BaGeN2 [Cmce] (at 300 K) was studied in DFT-r2SCAN, where its cubic forces at classical thermal displacements percent of harmonic equals 15, its four phonon percent of heat carrying phonons scattering equals 10 and its tunnelling percent of conductivity equals 8.
wollastonite (CaSiO3) [#2] was studied in DFT-r2SCAN, where its electron Frohlich coupling equals 2.35, its electron polaron binding equals 166 meV, its electron polaron mass equals 0.79 m_e, its hole Frohlich coupling equals 10.0 and its mean longitudinal polar phonon equals 69 meV.
Within DFT-PBEsol, a (100) slab of MoB (molybdenum boride) [#141] (4.7 Å thick) is found to have a work function of 4.35 eV.
Al replacing Hf in KHfS2F [#11] was studied in r²SCAN with HSE06 band edges (remark: further charges may be stable), where its transition level above valence band (0/-1) equals 0.97 eV and its transition level below conduction band (0/-1) equals 1.78 eV.
Within DFT-HSE06, H_i diffusion in zincblende CdTe (charge state -1) (remark: this method missed its lab check) is found to have a migration barrier (in all three dimensions) of 0.78 eV.
Within SevenNet-l3i5 (machine-learned potential), Pt4Zn3Al [I4/mmm] is found to have an energy of formation of -0.70 eV per atom.
Ba7Zr(BO3)6 [#148] was studied in DFT-r2SCAN, where its rms displacement along one axis at 0 K (Ba) equals 0.039 Å, its rms displacement along one axis at 0 K (Zr) equals 0.034 Å, its rms displacement along one axis at 0 K (B) equals 0.055 Å and its rms displacement along one axis at 0 K (O) equals 0.064 Å.
Sn4As2P [#121] was studied in r²SCAN+rVV10, where its nearest neighbours (Sn–P) equals 2.62 Å and its nearest neighbours (Sn–As) equals 2.71 Å.
Within DFT-HSE06, vacancy-ordered double perovskite Rb2SnBr6 is found to have a calculated band gap of 2.24 eV.
Ta2Nb2Ni2Pt3 intermetallic [#65] was studied in DFT-r2SCAN, where its net moment equals 0.00 μB per atom.
FeCo intermetallic [#227] was studied in DFT-r2SCAN, where its absorption of a small sphere in water (400 to 700 nm) equals 16 μm²/μm³ and its absorption of a small sphere in water (700 to 1350 nm) equals 5.1 μm²/μm³.
Within PBEsol ΔSCF, scaled to measurement, KGdO2 (potassium gadolinium oxide) [#166] is found to have an estimated energy of Ce³⁺'s lowest 4f-5d absorption of 2.50 eV.
Within DFT-r2SCAN, Co3Ir [Pmmm] is found to have an interband ε2 (0.5 eV) of 77, an interband ε2 (0.75 eV) of 57, an interband ε2 (1 eV) of 41, an interband ε2 (1.25 eV) of 34, an interband ε2 (1.5 eV) of 31 and an interband ε2 (2 eV) of 25.
Within r²SCAN+rVV10 with HSE06 band edges, a vacant As site in RbGe3As3 [#62] (on the 4c site with fractional coordinates (0.12, 0.25, 0.42)) (remark: further charges may be stable) is found to have an emission width at 300 K (electron capture at charge +1) of 0.28 eV.
Cu3Rh2Pt intermetallic [#156] was studied in DFT-r2SCAN, where its density of states within about 0.2 eV of the Fermi level equals 1.147 states/eV per atom, its Drude plasma energy (mean over directions) equals 5.815 eV, its Drude plasma energy (in the basal plane) equals 6.388 eV, its Drude plasma energy (along c) equals 4.453 eV, its resistivity times mean free path, ρλ (mean over directions) equals 6.720 10⁻¹⁶ Ω m² and its resistivity times mean free path, ρλ (in the basal plane) equals 5.694 10⁻¹⁶ Ω m².
Within DFT-r2SCAN, AuAgF5 [P-1] is found to have an energy of formation of -1.26 eV per atom.
ordered Cd0.5Zn0.5Sn0.5Ge0.5O2 [#6] was studied in DFT (LDA), where its bulk modulus equals 72 GPa.
NbO2F [#19] was studied in r²SCAN shifted to the HSE06 gap, where its refractive index at 589 nm (along a) equals 2.15, its refractive index at 589 nm (along b) equals 2.10 and its refractive index at 589 nm (along c) equals 2.18.
Zr9Pt11 intermetallic [#87] was studied in DFT-r2SCAN, where its colour CIELAB (L*) equals 74, its colour CIELAB (a*) equals 3, its colour CIELAB (b*) equals 2 and its colour CIELAB (C*) equals 3.
Within MACE-MPA-0 (machine-learned potential), NbFeNiSi2 [I-4m2] is found to have a lowest optical phonon at the zone centre (negative if imaginary) of 119.8 cm⁻¹.
Within DFT-HSE06, SrLaAuGa [F-43m] is found to have a density of states within about 0.2 eV of the Fermi level of 0.664 states/eV per atom, a mean Fermi velocity of 5.009 10⁵ m/s, a shear modulus (Hill average) of 21.60 GPa, a Young's modulus (Hill average) of 56.44 GPa, an elastic constant C11 of 68.08 GPa and an elastic constant C12 of 38.78 GPa.
Within DFT-r2SCAN, double perovskite NaBa2OsO6 is found to have an absorption of a small sphere in water (400 to 700 nm) of 6.8 μm²/μm³ and an absorption of a small sphere in water (700 to 1350 nm) of 0.18 μm²/μm³.
Within GFN1-xTB (tight binding), Si5CGe4 [#160] (-1% strain applied along the [0001] axis) is found to have a volume of 20.5 Å³ per atom.
CaIrP (calcium iridium phosphide) [#187] was studied in HSE12s, where its density of states within about 0.2 eV of the Fermi level equals 0.522 states/eV per atom and its mean Fermi velocity equals 5.942 10⁵ m/s.
GdNi(SO4)(OH)3 [#62] was studied in r²SCAN+U, where its electrons per atom (filled shells, Gd 5d) equals 1.1, its band centre from the valence band top (filled shells, Gd 5d) equals -3.96 eV, its electrons per atom (filled shells, Gd 4f) equals 7.1, its band centre from the valence band top (filled shells, Gd 4f) equals -3.12 eV, its electrons per atom (filled shells, Ni 3d) equals 8.2 and its band centre from the valence band top (filled shells, Ni 3d) equals -2.25 eV.
LiBC [#194] was studied in AFQMC on cohesion (against r²SCAN), where its correction by AFQMC to the cohesive energy equals -0.09 eV per atom.
CsBeVTe3 (cesium beryllium vanadium telluride) [#11] was studied in r²SCAN+rVV10, where its energy of formation equals -0.72 eV per atom.
Within DFT-r2SCAN, CoZr6N4 (cobalt zirconium nitride) [#63] is found to have a volume of 13.9 Å³ per atom.
Within HSE06 + SOC, free holes in α-P3N5 [#15] is found to have a Seebeck coefficient at 300 K (doping 1e+18 per cm³) of 495 μV/K, a Seebeck coefficient at 300 K (doping 1e+19 per cm³) of 300 μV/K and a Seebeck coefficient at 300 K (doping 1e+20 per cm³) of 126 μV/K.
C12H12N2O5SZn [P-1] was studied in r²SCAN+rVV10, where its electron density of states mass equals 11 m_e, its effective density of conduction states at 300 K equals 8.5e+20 per cm³, its distance to the next conduction band equals 0.07 eV, its hole density of states mass equals 17 m_e, its effective density of valence states at 300 K equals 1.7e+21 per cm³ and its distance to the next valence band equals 0.42 eV.
Within DFT-HSE06, LiPH2Se2 [#12] is found to have a calculated layer band gap of 3.28 eV.
Within r²SCAN+rVV10, BrCl [#63] is found to have an isochoric specific heat at 298 K of 0.412 J/(g K).